Computed values

compound & symmetry & case & functional & remark & result & experiment \\
\hline
Ba2NbSnO6 & P4/mmm & - & LDA & - & calculated band gap 0.00 eV & - \\
Sr$_{2}$PdTiO$_{6}$ & No. 14 & - & r2SCAN & - & quadrupole coupling size (Ti) 1.53 MHz; highest NQR line (Ti) 0.315 MHz & - \\
BaSi$_{4}$O$_{9}$ & No. 150 & holes & r²SCAN with spin–orbit coupling & - & Seebeck coefficient at 900 K (doping 1e+18 per cm³) 780 μV/K; Seebeck coefficient at 900 K (doping 1e+19 per cm³) 582 μV/K; Seebeck coefficient at 900 K (doping 1e+20 per cm³) 384 μV/K; Seebeck coefficient at 900 K (doping 1e+21 per cm³) 188 μV/K & - \\
o-MAX ScMo$_{2}$AlC$_{2}$ & - & - & r2SCAN & - & states at the Fermi level per eV per atom of its element (Sc 3d) 0.21; states at the Fermi level per eV per atom of its element (Mo 4d) 1.14; states at the Fermi level per eV per atom of its element (Al 3p) 0.10; states at the Fermi level per eV per atom of its element (C 2p) 0.19 & - \\
chalcopyrite silver aluminum selenide & - & - & HSE06 & - & calculated least direct gap 2.34 eV & band gap 2.55 eV \\
SiS2 & Pnnm & - & optB88-vdW & - & volume 17.7 Å³ per atom & SiS2 (I-42d): volume 21.34 Å³/atom (diffraction) \\
Ba2ZnZrTe5 & Cmc21 & - & r²SCAN+rVV10 & - & energy above hull 25 meV/atom; cohesive energy 4.12 eV/atom; density 5.83 g/cm³; formation energy with spin-orbit coupling -1.379 eV/atom & - \\
ScAl(BO$_{3}$)$_{2}$ & No. 148 & - & r2SCAN & - & elastic constant (C11) 434 GPa; elastic constant (C12) 140 GPa; elastic constant (C13) 109 GPa; elastic constant (C33) 271 GPa; elastic constant (C44) 95.0 GPa; elastic constant (C14) 26.5 GPa & - \\
NbN (100) [Fm$\bar{3}$m] contact to MnS (100) [Fm$\bar{3}$m] & - & - & r²SCAN+rVV10 with HSE06 band edges & this method failed a lab check: a barrier's change between two metals on one substrate & electron barrier 1.20 eV; hole barrier 1.62 eV & - \\
CoAl (110) on top of tetragonal zirconia-type ZrO$_{2}$ (001) & - & - & r²SCAN+rVV10 with HSE06 band edges & - & electron barrier 1.31 eV & - \\
Pb$_{4}$CdTe$_{5}$ & No. 139 & -1% (001) biaxial strain & HSE06 & - & lattice constant a 4.521 Å; lattice constant c 32.02 Å; density 8.012 g/cm³; mean distance to the nearest neighbour 3.121 Å; shortest distance from Cd to its first shell of neighbours 3.013 Å; longest distance from Cd to its first shell of neighbours 3.197 Å & - \\
PuZn$_{2}$ & No. 227 & - & r2SCAN & - & calculated band gap 0.00 eV & - \\
CaGaGe & P63/mmc & electrons & r²SCAN with spin–orbit coupling & The undoped crystal's own electrons and holes change the coefficient by 10 μV/K or more up to 10²¹ per cm³ at 300 K, up to 10²¹ at 600 K and up to 10²¹ at 900 K, and the second set's often at heavier doping and lower temperature too. Those values hang on the overlap, and on giving electrons and holes the same relaxation time. r2SCAN can close a real gap. HSE06 gives these bands no gap & Seebeck coefficient at 300 K (doping 1e+20 per cm³) -20 μV/K; Seebeck coefficient at 300 K (doping 1e+21 per cm³) -17 μV/K & - \\
PbMoO3(SeO3) & P-1 & - & r2SCAN & - & bulk over shear modulus 2.17; longitudinal sound speed 3.63 km/s; transverse sound speed 1.94 km/s; mean sound speed 2.17 km/s; Debye temperature 263 K; minimum lattice thermal conductivity 0.69 W/(m K) & - \\
La4Y5Sc2 & C2/m & - & r2SCAN & - & elastic constant (C46) -2.6 GPa & - \\
wurtzite InAs & P63mc & C on As's site & HSE06 & - & transition level above valence band (0/-1) 0.04 eV; transition level below conduction band (0/-1) 0.43 eV & - \\
Cu$_{2}$Cd$_{0.333}$Mg$_{0.667}$SiSe$_{4}$ & No. 31 & random alloy & r2SCAN & - & formation energy -0.58 eV per atom & - \\
Pnma TiSi(001) on F-43m AlAs(110) & - & - & r²SCAN+rVV10 & this method failed a lab check: work of separation & work of separation 1.31 J/m² & - \\
YPo & No. 225 & - & PBEsol & - & volume 30.5 Å³ per atom & volume 30.53 Å³/atom (diffraction) \\
wurtzite cadmium sulfide & - & -2% (10$\bar{1}$0) biaxial strain & rSCAN & - & hole mass (harmonic mean over directions) 0.395 m_e & unstrained CdS (P63mc): hole mass 0.8 m_e (300 K) \\
Fe$_{2}$Co$_{2}$Ge & No. 166 & - & r2SCAN & - & magnetisation 1.72 T; spin polarisation at Fermi level -24 % & - \\
Rh$_{4}$PdGa$_{3}$ & No. 123 & - & r2SCAN & - & electrons per atom (filled shells, Rh 4d) 8.4; band centre from the Fermi level (filled shells, Rh 4d) -2.61 eV; electrons per atom (filled shells, Pd 4d) 9.2; band centre from the Fermi level (filled shells, Pd 4d) -2.88 eV; electrons per atom (filled shells, Ga 4s) 1.0; band centre from the Fermi level (filled shells, Ga 4s) -7.50 eV & - \\
TiGe$_{2}$O$_{6}$ & No. 15 & - & Boltzmann equation in r²SCAN & - & share of the lattice thermal conductivity that is tunnelling between modes at 300 K by the Boltzmann equation in r2SCAN 13.75 %; ratio of the best direction's lattice thermal conductivity to the worst's at 300 K by the Boltzmann equation in r2SCAN 1.96; lattice thermal conductivity in its worst direction at 300 K by the Boltzmann equation in r2SCAN 2.48 W/(m K); mean width of the phonons, as a share of their frequency, at 300 K by the Boltzmann equation in r2SCAN 2.74 %; mean lattice thermal conductivity in r2SCAN at 300 K 3.4 W/(m K) & - \\
MgHgS2 & R3m & at 4 GPa & PBEsol & - & lowest optical phonon at the zone centre (negative if imaginary) 30.99 cm⁻¹; mean lattice thermal conductivity at 300 K 1.615 W/(m K); lattice thermal conductivity across the c axis at 300 K 2.151 W/(m K); lattice thermal conductivity along the c axis at 300 K 0.542 W/(m K); mean lattice thermal conductivity at 300 K with a single isotope of each element 1.625 W/(m K) & - \\